{"compound": "Pt₈Ga", "space_group": "I4/mmm", "method": "r2SCAN", "bulk modulus [GPa]": 260}
{"compound": "Ca₃Cu₄Zn₂", "space_group": "C2/m", "method": "r2SCAN", "bulk modulus [GPa]": 58}
{"compound": "Pr2Ni2Cd", "space_group": "P4/mbm", "method": "r2SCAN", "bulk modulus [GPa]": 70}
{"compound": "SrRuO₃", "space_group": "P2₁/m", "method": "HSE06", "bulk modulus [GPa]": 142, "experiment": "SrRuO3 (Pnma): bulk modulus = 171.5 GPa (polycrystal, speeds of sound)"}
{"compound": "Zn2SeTe", "space_group": "P3m1", "method": "Stillinger-Weber (force field)", "bulk modulus [GPa]": 74}
{"compound": "LiAg₄Br₅", "space_group": "I4/m", "method": "SevenNet-l3i5 (machine-learned potential)", "bulk modulus [GPa]": 37}
{"compound": "ScPt₂ZnGa₂", "space_group": "P-3m1", "method": "r2SCAN", "bulk modulus [GPa]": 134}
{"compound": "Nb₇Cu", "space_group": "I4/mmm", "method": "GFN1-xTB (tight binding)", "bulk modulus [GPa]": 97}
{"compound": "K9Y3Si12O32F2", "space_group": "P-1", "method": "r2SCAN", "bulk modulus [GPa]": 59}
{"compound": "MnV₃(PO₄)₆", "space_group": "P1", "method": "r²SCAN+U", "bulk modulus [GPa]": 66}
{"compound": "O3-LiCoO₂", "method": "PBE+D3, Reuss's bound, as under hydrostatic pressure", "bulk modulus [GPa]": 153, "experiment": "bulk modulus = 149 GPa"}
{"compound": "monoclinic CuO", "method": "r²SCAN+U", "bulk modulus [GPa]": 112}